NaIn2 intermetallic (P63/mmc, #194) | r2SCAN | theoretical bandgap energy: 0.00 eV
TiGa3 (P4/mmm), on the lattice of TiAl3 | LAK | theoretical bandgap energy: 0.00 eV; vs expt.: unstrained TiGa3 (tetragonal, I4/mmm): band gap = 0 eV (a metal, no gap)
barium strontium ruthenium oxide BaSrRu2O6 (I4/mmm, #139) | r2SCAN | theoretical bandgap energy: 0.00 eV
VNbCB (R3m, #160), on the lattice of VNbCN | PW91 | theoretical bandgap energy: 0.00 eV
FeOF (Pca21) | HSE06 | theoretical bandgap energy: 4.05 eV
hafnium titanium nitride HfTi3N2 (Amm2, #38), (010) surface, 13.9 Å film | rev-vdW-DF2 | theoretical bandgap energy: 0.00 eV
tin lead oxide SnPb3O8 (Immm, #71) | HSE06+D3(BJ) | theoretical bandgap energy: 0.39 eV
rutile ruthenium dioxide, at 1.5 GPa | PBE | theoretical bandgap energy: 0.00 eV; vs expt.: RuO2 (P42/mnm) at ambient pressure: band gap = 0 eV (a metal, no gap)